trigonal Ba<sub>3</sub>MnTi<sub>2</sub>O<sub>9</sub> (barium manganese titanium oxide) (space group P-3m1) | r2SCAN+U | effective mass of electrons in the (001) plane 1.5 mₑ | effective electron mass in the c direction 1.5 mₑ
monoclinic CuMnO<sub>2</sub> (copper manganese oxide) (space group C2/m) | r2SCAN+U | m<sub>e</sub>* (2° from [001]) 0.97 mₑ | electron effective mass m<sub>e</sub>* along the b direction 0.99 mₑ | effective mass of electrons at an angle of 2° to the normal of the (100) plane 2.3 mₑ
monoclinic BrCl<sub>3</sub>I<sub>2</sub>Rb<sub>6</sub> (space group C2/m) | r2SCAN+rVV10 | electron effective mass along a direction 21° from [10−1] 0.39 mₑ | conduction-band effective mass normal to that direction 0.41 mₑ
monoclinic Mn<sub>2</sub>Zr<sub>3</sub>Se<sub>8</sub> (manganese zirconium selenide) (space group C2/m) | r2SCAN+rVV10 | electron effective mass m<sub>e</sub>* along the b direction 0.27 mₑ | electron effective mass m<sub>e</sub>* at 28° from the (001) normal 0.50 mₑ | electron effective mass along a direction 6° from [10−1] 2.4 mₑ
monoclinic Li<sub>2</sub>Tl<sub>2</sub>PuS<sub>4</sub> (lithium thallium plutonium sulfide) (space group C2/m) | r2SCAN | electron effective mass m<sub>e</sub>* along the b direction 4.0 mₑ | electron effective mass m<sub>e</sub>* at 8° from the (001) normal 8.3 mₑ | m<sub>e</sub>* at 8° from a 20 mₑ
Ge(oP32) | r2SCAN | electron effective mass m<sub>e</sub>* along the b direction 0.13 mₑ | effective electron mass in the a direction 0.20 mₑ | effective electron mass in the c direction 0.41 mₑ [experimental value: Ge (Fd-3m): electron mass = 1.64 m_e (heavy electrons (larger of two masses)), electron mass = 0.081 mₑ (transverse)]
orthorhombic ordered Sr<sub>0.5</sub>Ca<sub>1.5</sub>Si (space group Pmc2<sub>1</sub>) | r2SCAN | effective electron mass in the a direction 0.13 mₑ | electron effective mass m<sub>e</sub>* along the b direction 0.64 mₑ | effective electron mass in the c direction 0.71 mₑ
triclinic C<sub>14</sub>H<sub>13</sub>NO<sub>3</sub>S (space group P-1) | r2SCAN+rVV10 | effective electron mass in the a direction 1.9 mₑ | electron effective mass at 2° from the normal to the ac plane 11 mₑ
trigonal LiTl<sub>3</sub>Cr<sub>2</sub>Cl<sub>9</sub> (lithium thallium chromium chloride) (space group P-3m1) | r2SCAN+U | effective mass of electrons in the (001) plane 0.83 mₑ | effective electron mass in the c direction 1.4 mₑ
monoclinic C<sub>16</sub>H<sub>14</sub>Cl<sub>2</sub>CuN<sub>4</sub>S<sub>2</sub> (space group P2<sub>1</sub>/c) | r2SCAN+rVV10 | electron effective mass m<sub>e</sub>* along the b direction 32 mₑ
tetragonal ordered Al<sub>2</sub>CSe<sub>0.5</sub>S<sub>0.5</sub> (space group I-4) | r2SCAN | effective mass of electrons in the (001) plane 0.28 mₑ | effective electron mass in the c direction 0.51 mₑ
monoclinic BiMgO<sub>3</sub> (bismuth magnesium oxide) (space group P2<sub>1</sub>/c) | r2SCAN | electron effective mass m<sub>e</sub>* along the b direction 0.63 mₑ | m<sub>e</sub>* at 10° from a 1.0 mₑ | electron effective mass m<sub>e</sub>* at 10° from the (001) normal 3.3 mₑ
monoclinic K<sub>2</sub>Na<sub>3</sub>TlBr<sub>6</sub> (potassium sodium thallium bromide) (space group C2/m) | r2SCAN+rVV10 | effective electron mass in the c direction 0.48 mₑ | electron effective mass m<sub>e</sub>* along the b direction 0.87 mₑ
monoclinic F<sub>2</sub>Ge<sub>2</sub>Ho<sub>3</sub>LiO<sub>8</sub> (space group C2/c) | r2SCAN | m<sub>e</sub>* (17° from [001]) 0.46 mₑ | electron effective mass m<sub>e</sub>* along the b direction 0.54 mₑ | effective mass of electrons at an angle of 17° to the normal of the (100) plane 0.55 mₑ
orthorhombic Cs<sub>2</sub>AuCl (cesium gold chloride) (space group Cmcm) | r2SCAN+rVV10 | effective electron mass in the c direction 0.41 mₑ | effective electron mass in the a direction 0.61 mₑ | electron effective mass m<sub>e</sub>* along the b direction 35 mₑ
monoclinic KLiWS<sub>4</sub> (potassium lithium tungsten sulfide) (space group P2<sub>1</sub>/m) | r2SCAN+rVV10 | electron effective mass m<sub>e</sub>* along the b direction 0.79 mₑ | m<sub>e</sub>* at 8° from a 1.1 mₑ | electron effective mass m<sub>e</sub>* at 8° from the (001) normal 5.3 mₑ
TlCrSnBr6 (space group P312) | r2SCAN+U+rVV10 | effective mass of electrons in the (001) plane 3.6 mₑ | effective electron mass in the c direction 3.1 mₑ
orthorhombic AuBaLaS<sub>2</sub>Se (space group Cmcm) | r2SCAN+rVV10 | effective electron mass in the a direction 0.59 mₑ | effective electron mass in the c direction 1.4 mₑ | electron effective mass m<sub>e</sub>* along the b direction 2.1 mₑ
monoclinic RaIn<sub>2</sub>F<sub>8</sub> (radium indium fluoride) (space group C2/m) | r2SCAN | electron effective mass along a direction 9° from [10−1] 0.41 mₑ | electron effective mass along a direction 17° from [101] 0.48 mₑ | electron effective mass m<sub>e</sub>* along the b direction 0.49 mₑ
TlAs4O6I (space group P6/mmm) | r2SCAN+rVV10 | effective mass of electrons in the (001) plane 0.44 mₑ | effective electron mass in the c direction 2.3 mₑ
triclinic Cs<sub>2</sub>H<sub>2</sub>O<sub>4</sub>Si (space group P-1) | r2SCAN | electron effective mass at 18° from the normal to the ac plane 0.40 mₑ | m<sub>e</sub>* at 10° from a 0.45 mₑ | electron effective mass along a direction 21° from [011] 0.51 mₑ
orthorhombic BaZnCl<sub>4</sub> (barium zinc chloride) (space group Pnna) | r2SCAN+rVV10 | effective electron mass in the a direction 0.45 mₑ | electron effective mass m<sub>e</sub>* along the b direction 0.51 mₑ | effective electron mass in the c direction 0.59 mₑ
orthorhombic FFr<sub>3</sub>H<sub>2</sub> (space group Immm) | r2SCAN+rVV10 | effective electron mass in the a direction 0.45 mₑ | electron effective mass m<sub>e</sub>* along the b direction 0.57 mₑ | effective electron mass in the c direction 1.6 mₑ
triclinic F<sub>2</sub>MgMnO<sub>8</sub>P<sub>2</sub>V (space group P1) | r2SCAN+U | electron effective mass along a direction 12° from [10−1] 18 mₑ
Sr2Cu2ZrS5 (space group C2/m) | r2SCAN | electron effective mass m<sub>e</sub>* along the b direction 0.31 mₑ | m<sub>e</sub>* (26° from [001]) 0.56 mₑ | effective mass of electrons at an angle of 26° to the normal of the (100) plane 3.3 mₑ
rhombohedral Cs<sub>2</sub>Ag<sub>2</sub>MgBr<sub>6</sub> (cesium silver magnesium bromide) (space group R-3m) | r2SCAN+rVV10 | effective mass of electrons in the (001) plane 0.24 mₑ | effective electron mass in the c direction 0.46 mₑ
orthorhombic CsHoHgTe<sub>3</sub> (cesium holmium mercury telluride) (space group Cmcm) | r2SCAN+rVV10 | effective electron mass in the a direction 0.21 mₑ | effective electron mass in the c direction 0.43 mₑ | electron effective mass m<sub>e</sub>* along the b direction 0.96 mₑ
orthorhombic AsO<sub>4</sub>Rb<sub>3</sub> (space group Pnma) | r2SCAN | effective electron mass in the c direction 0.44 mₑ | effective electron mass in the a direction 0.46 mₑ | electron effective mass m<sub>e</sub>* along the b direction 0.47 mₑ
monoclinic F<sub>2</sub>NaO<sub>2</sub>Os (space group P2<sub>1</sub>/c) | r2SCAN | m<sub>e</sub>* (2° from [001]) 0.77 mₑ | electron effective mass m<sub>e</sub>* along the b direction 5.0 mₑ | effective mass of electrons at an angle of 2° to the normal of the (100) plane 15 mₑ
monoclinic O<sub>8</sub>P<sub>2</sub>Rb<sub>3</sub>Sr (space group C2/m) | r2SCAN | electron effective mass along a direction 5° from [101] 0.87 mₑ | electron effective mass along a direction 12° from [10−1] 8.4 mₑ | electron effective mass m<sub>e</sub>* along the b direction 10 mₑ
orthorhombic Mg<sub>2</sub>GaCrN<sub>4</sub> (magnesium gallium chromium nitride) (space group Pmn2<sub>1</sub>) | r2SCAN | effective electron mass in the a direction 2.2 mₑ | effective electron mass in the c direction 2.3 mₑ | electron effective mass m<sub>e</sub>* along the b direction 8.5 mₑ
CaY2F8 (space group Fmm2) | r2SCAN | effective electron mass in the c direction 0.62 mₑ | effective electron mass in the a direction 0.63 mₑ | electron effective mass m<sub>e</sub>* along the b direction 0.69 mₑ